Simulation summary

According to PBEsol + SOC, PdBi (P63/mmc) has a SC gap of 0.055 meV, a London penetration depth λ_L of 40 nm, a coherence length in the superconducting state of 2100 nm, a renormalized Sommerfeld coefficient γ_0(1 + λ_ep) of 3.5 mJ/(K² mol of formula units), a sum of the spin-up and spin-down DOS at the Fermi energy of 0.50 per eV per atom and a Drude plasma energy of 6.0 eV. When PdBi (P21) is measured, the Sommerfeld coefficient is 4.42 mJ/(mol K²) (below 5 K, from the heat capacity, on a single crystal).

According to DFT-r2SCAN, Zr3Rh (Cmcm) has a SC gap of 1.0 meV, a spread in the pairing gap Δ of 53 %, a London penetration depth λ_L of 87 nm, a coherence length in the superconducting state of 31 nm, a renormalized Sommerfeld coefficient γ_0(1 + λ_ep) of 18 mJ/(K² mol of formula units) and a sum of the spin-up and spin-down DOS at the Fermi energy of 1.03 per eV per atom. Measurements on Zr3Rh (amorphous) find a Sommerfeld coefficient of 6.5 ×10⁻⁴ k_B/K per atom (specific heat).

At the DFT-r2SCAN level, CaPd2Ge2 (I4/mmm) shows a SC gap of 0.25 meV, a spread in the pairing gap Δ of 57 %, a London penetration depth λ_L of 45 nm, a coherence length in the superconducting state of 340 nm, a renormalized Sommerfeld coefficient γ_0(1 + λ_ep) of 9.3 mJ/(K² mol of formula units) and a sum of the spin-up and spin-down DOS at the Fermi energy of 0.50 per eV per atom. As measured, CaPd2Ge2 (I4/mmm) has a Sommerfeld coefficient of 8.8 mJ/(mol K²) (from 0.45 to 4.0 K, from the heat capacity, on a single crystal).

At the DFT-r2SCAN level, PdTe2 (P-3m1) shows a SC gap of 0.19 meV, a spread in the pairing gap Δ of 68 %, a London penetration depth λ_L of 46 nm, a coherence length in the superconducting state of 540 nm, a renormalized Sommerfeld coefficient γ_0(1 + λ_ep) of 5.4 mJ/(K² mol of formula units) and a sum of the spin-up and spin-down DOS at the Fermi energy of 0.49 per eV per atom. In the lab, it shows a Sommerfeld coefficient of 6 mJ/(mol K²) (from 0.4 to 3 K, from the normal state's heat capacity, on a single crystal).

At the DFT-r2SCAN level, rock-salt ZrN shows a SC gap of 2.2 meV, a spread in the pairing gap Δ of 46 %, a London penetration depth λ_L of 30 nm, a coherence length in the superconducting state of 56 nm, a renormalized Sommerfeld coefficient γ_0(1 + λ_ep) of 2.8 mJ/(K² mol of formula units) and a sum of the spin-up and spin-down DOS at the Fermi energy of 0.32 per eV per atom. Experimentally, ZrN (Fm-3m) has a Sommerfeld coefficient of 2.66 mJ/(mol K²) (nearly stoichiometric composition).

According to DFT-r2SCAN, α-Ti (P63/mmc) has a SC gap of 0.33 meV, a spread in the pairing gap Δ of 62 %, a London penetration depth λ_L of 63 nm, a coherence length in the superconducting state of 150 nm, a renormalized Sommerfeld coefficient γ_0(1 + λ_ep) of 2.9 mJ/(K² mol of formula units) and a sum of the spin-up and spin-down DOS at the Fermi energy of 0.78 per eV per atom. As measured, it has a Sommerfeld coefficient of 3.35 mJ/(mol K²) (hcp, specific heat).

According to DFT-r2SCAN, PtSbS (P213) has a SC gap of 0.41 meV, a spread in the pairing gap Δ of 46 %, a London penetration depth λ_L of 95 nm, a coherence length in the superconducting state of 100 nm, a renormalized Sommerfeld coefficient γ_0(1 + λ_ep) of 6.2 mJ/(K² mol of formula units) and a sum of the spin-up and spin-down DOS at the Fermi energy of 0.54 per eV per atom. Measurements on it find a Sommerfeld coefficient of 4.23 mJ/(mol K²) (from 2 to 4.5 K, from the heat capacity, on a polycrystal).

According to DFT-r2SCAN, beta-Sn (I41/amd) has a SC gap of 0.53 meV, a spread in the pairing gap Δ of 54 %, a London penetration depth λ_L of 29 nm, a coherence length in the superconducting state of 310 nm, a renormalized Sommerfeld coefficient γ_0(1 + λ_ep) of 1.8 mJ/(K² mol of formula units) and a sum of the spin-up and spin-down DOS at the Fermi energy of 0.44 per eV per atom. In the lab, Sn (I41/amd) shows a Sommerfeld coefficient of 1.82 mJ/(mol K²) (white, low-temperature calorimetry).

According to DFT-PBEsol, Ti3P-type Nb3Si (P42/n) has a SC gap of 0.047 meV, a London penetration depth λ_L of 110 nm, a coherence length in the superconducting state of 720 nm, a renormalized Sommerfeld coefficient γ_0(1 + λ_ep) of 7.4 mJ/(K² mol of formula units), a sum of the spin-up and spin-down DOS at the Fermi energy of 0.56 per eV per atom and a Drude plasma energy of 2.1 eV. Experimentally, Nb3Si (A15, Pm-3n) has a Sommerfeld coefficient of 24 mJ/(mol K²).

According to DFT-r2SCAN, rock-salt SnAs (Fm-3m) has a SC gap of 0.25 meV, a spread in the pairing gap Δ of 27 %, a London penetration depth λ_L of 28 nm, a coherence length in the superconducting state of 830 nm, a renormalized Sommerfeld coefficient γ_0(1 + λ_ep) of 2.3 mJ/(K² mol of formula units) and a sum of the spin-up and spin-down DOS at the Fermi energy of 0.31 per eV per atom. As measured, it has a Sommerfeld coefficient of 2.66 mJ/(mol K²) (from 0.4 to 6 K, by thermal relaxation calorimetry, on a crystal).

According to DFT-r2SCAN, SrPd2P2 (I4/mmm) has a SC gap of 0.18 meV, a spread in the pairing gap Δ of 96 %, a London penetration depth λ_L of 49 nm, a coherence length in the superconducting state of 530 nm, a renormalized Sommerfeld coefficient γ_0(1 + λ_ep) of 6.4 mJ/(K² mol of formula units) and a sum of the spin-up and spin-down DOS at the Fermi energy of 0.36 per eV per atom. In the lab, it shows a Sommerfeld coefficient of 6.15 mJ/(mol K²) (by low-temperature heat capacity, on a single crystal).

According to DFT-r2SCAN, LaPd2Ge2 (I4/mmm) has a SC gap of 0.33 meV, a spread in the pairing gap Δ of 63 %, a London penetration depth λ_L of 49 nm, a coherence length in the superconducting state of 230 nm, a renormalized Sommerfeld coefficient γ_0(1 + λ_ep) of 10 mJ/(K² mol of formula units) and a sum of the spin-up and spin-down DOS at the Fermi energy of 0.51 per eV per atom. In the lab, LaPd2Ge2 (I4/mmm) shows a Sommerfeld coefficient of 8.25 mJ/(mol K²) (below 5 K, by relaxation calorimetry, on a polycrystal).

At the DFT-r2SCAN level, Mo2BC (Cmcm) shows a SC gap of 1.5 meV, a spread in the pairing gap Δ of 160 %, a London penetration depth λ_L of 57 nm, a coherence length in the superconducting state of 36 nm, a renormalized Sommerfeld coefficient γ_0(1 + λ_ep) of 6.7 mJ/(K² mol of formula units) and a sum of the spin-up and spin-down DOS at the Fermi energy of 0.36 per eV per atom. Experimentally, it has a Sommerfeld coefficient of 8.48 mJ/(mol K²) (complex orthorhombic, nominal composition).

According to DFT-r2SCAN, LaNiSi (I41md) has a SC gap of 0.84 meV, a spread in the pairing gap Δ of 30 %, a London penetration depth λ_L of 97 nm, a coherence length in the superconducting state of 36 nm, a renormalized Sommerfeld coefficient γ_0(1 + λ_ep) of 11 mJ/(K² mol of formula units) and a sum of the spin-up and spin-down DOS at the Fermi energy of 0.87 per eV per atom. In the lab, it shows a Sommerfeld coefficient of 8.88 mJ/(mol K²) (from the normal-state heat capacity, on a polycrystal).

At the DFT-r2SCAN level, orthorhombic Np shows a SC gap of 0.15 meV, a spread in the pairing gap Δ of 48 %, a London penetration depth λ_L of 96 nm, a coherence length in the superconducting state of 130 nm, a renormalized Sommerfeld coefficient γ_0(1 + λ_ep) of 7.6 mJ/(K² mol of formula units) and a sum of the spin-up and spin-down DOS at the Fermi energy of 2.15 per eV per atom. As measured, it has a Sommerfeld coefficient of 12.4 mJ/(mol K²).

According to DFT-r2SCAN, LaCuGa3 (I4mm) has a SC gap of 0.039 meV, a London penetration depth λ_L of 49 nm, a coherence length in the superconducting state of 2800 nm, a renormalized Sommerfeld coefficient γ_0(1 + λ_ep) of 5.2 mJ/(K² mol of formula units), a sum of the spin-up and spin-down DOS at the Fermi energy of 0.31 per eV per atom and a Drude plasma energy of 4.7 eV. When it is measured, the Sommerfeld coefficient is 4.2 mJ/(mol K²) (from 2 to 7 K, from the heat capacity, on a polycrystal).